According to PBE+D3(BJ), 2H-SnS2 (space group P-3m1) (-0.5% biaxial strain in the (0001) plane) has an a-axis length of 3.655 Å, a c of 5.819 Å, a density of 4.511 g cm⁻³, a mean nearest-neighbour distance of 2.581 Å, a shortest bond length from S to its first coordination sphere of 2.581 Å and a distance from sulfur to the furthest atom in its first coordination sphere of 2.581 Å. Experimentally, unstrained SnS2 (berndtite, P-3m1) has a density of 4.5 g/cm³ (synthetic). Experimentally, unstrained SnS2 (hexagonal, P-3m1) has a = 3.638, c = 5.88 Å.
At the r2SCAN level, Cs2IBr (space group R-3m) shows a computed minimum direct band gap of 4.46 eV.
At the r2SCAN+rVV10 level, Th3ON3Br (space group Cmcm) shows a mean atomic volume of 20.2 Å³/atom.
According to PBE, ScIn2GaO6 (space group R3) has a static dielectric constant ε0 of 16.7.
At the r2SCAN level, KTl3PbS3 (space group Cc) shows a ΔHf of -0.63 eV per atom.
According to PET-OMat-S+D3(BJ) (machine-learned potential), boron subarsenide (B6As) has a mean atomic volume of 9.1 Å³/atom.
At the r2SCAN level, CsLa(CN2)2 (space group C2) shows a computed E_gap of 3.69 eV.
At the r2SCAN+rVV10 level, Sr2CaICl5 (space group Pca2_1) shows a static dielectric constant ε0 of 8.7.
According to PBEsol with the coupling to phonons, Sr2AgCd (space group Fm-3m) has an electronic heat capacity coefficient γel of 11.08 mJ/(mol K²).
At the rev-vdW-DF2 level, wurtzite zinc monosulfide (space group P6_3mc) (-2% biaxial strain in the (11-20) plane) shows an electron effective mass m* of 0.18 m_0. In the lab, unstrained ZnS (P63mc) shows an electron mass of 0.28 m_e (experimental value quoted from Madelung's 1992 compilation).
At the r2SCAN+rVV10 level, Cs3BiSe3 (space group P213) shows a mean atomic volume of 41.8 Å³/atom.
At the r2SCAN+U level, K2LiCrF6 (space group Fm-3m) (remark: the magnetic order is undecided) shows a net magnetization of 0.00 μB per atom.
At the LDA level, fluorite-type nickel disilicide (+1.2% biaxial strain in the (001) plane) shows a mean atomic volume of 12.9 Å³/atom. Experiment gives unstrained NiSi2 (Fm-3m) a volume of 13.17 Å³/atom (diffraction).
According to r2SCAN+U, Li5Cr9O14 (space group Pm) has a mean atomic volume of 9.6 Å³/atom.
At the r2SCAN+rVV10 level, Li2CuSb (space group F-43m) shows a density of 5.36 g cm⁻³, a decomposition energy ΔEd (compound minus competing phases) of 32 meV per atom and a cohesive energy of 3.01 eV per atom.
According to PBEsol, zinc-blende BeSe (space group F-43m) (+0.75% uniaxial strain along [111]) has a mean atomic volume of 17.0 Å³/atom.
At the r2SCAN+U level, CoMnF4 (space group I4_1md) shows a density of 4.22 g cm⁻³ and a decomposition energy ΔEd (compound minus competing phases) of 4 meV per atom.
According to the free ion's multiplets, SmScSb (space group I4/mmm) has an effective magnetic moment of the free f ion at room temperature of 1.6 μ_B.
According to VASP (PBEsol with hybrid band edges), WSe2 with 10% MoSe2, doped with 10^20.6 cm⁻³ Nb, grown at 800 °C with anion share 0.6 has a log10 of the free hole concentration p in cm⁻³ of 20.60, a log₁₀ solid solubility (cm⁻³) of 20.57 and a supersaturation expressed as a chemical potential difference of 0.0163 eV.
According to r2SCAN, ThBeB (space group P6_3/mmc) has a mean atomic volume of 15.5 Å³/atom.
At the a study of an altermagnet's splitting in HSE06 (with r2SCAN's k-mesh correction) level, Ag2MnTe2 (space group Cc) (remark: from a coarse k-mesh) shows a mean altermagnetic spin-splitting energy calculated with the HSE06 hybrid functional of 0.041 eV.
At the r2SCAN level, CuReN2 (space group P63/mmc) shows a decomposition energy ΔEd (compound minus competing phases) of -128 meV per atom.
At the r2SCAN level, KTlAlF5 (space group P-6m2) shows a net magnetization of 0.00 μB per atom.
According to HSE06, AuSbBr4 (space group C2) has a computed E_gap of 2.84 eV.
At the Boltzmann equation in PET-OMAD, on a structure that the potential relaxed and DFT didn't level, AgBi5Te8 (space group C2/m) (temperature: 300) shows a relative weight of the Wigner coherence term in κ_lat at room temperature (BTE with an ML interatomic potential) of 42 %, a proportion of heat-carrying phonon scattering due to 4-phonon interactions at room temperature (Peierls-Boltzmann equation, machine-learning force field) of 20 % and a Λ50 at room temperature (phonon BTE, MLIP) of 5.4 nm.
At the PBEsol level, SrCd4 (space group I4/mmm) shows a min. optical phonon freq. at Γ (imag. as negative) of 51.23 cm^-1.
According to r2SCAN+rVV10, InTaS2 (space group P-6m2) has a density of 7.29 g cm⁻³, a decomposition energy ΔEd (compound minus competing phases) of -42 meV per atom, a cohesive energy of 5.31 eV per atom and a density of states at the Fermi level of 0.33 per eV per atom.
At the r2SCAN+rVV10 level, Hf2S (space group P63/mmc) shows a ΔHf of -1.20 eV per atom.
At the an optimally tuned hybrid (PBE-based) level, β-antimony sesquioxide shows a tuned short-range exact-exchange mixing parameter of 23.0 % and a WF spread Ω for the orbital used to tune the hybrid of 1.00 Å².
According to r2SCAN, CaMgGa3 (space group I-4m2) has a density of 4.41 g cm⁻³, a decomposition energy ΔEd (compound minus competing phases) of -10 meV per atom, a cohesive energy of 2.90 eV per atom and a density of states at the Fermi level of 0.21 per eV per atom.
At the HSE06 level, ZnMo2Re2S8 (space group Imm2) shows a computed E_gap of 1.97 eV.
At the PBE+D3(BJ) level, an ultrathin sheet of InGaSeTe (space group R3m) (1 layer) shows a cleavage energy of 0.32 J m⁻².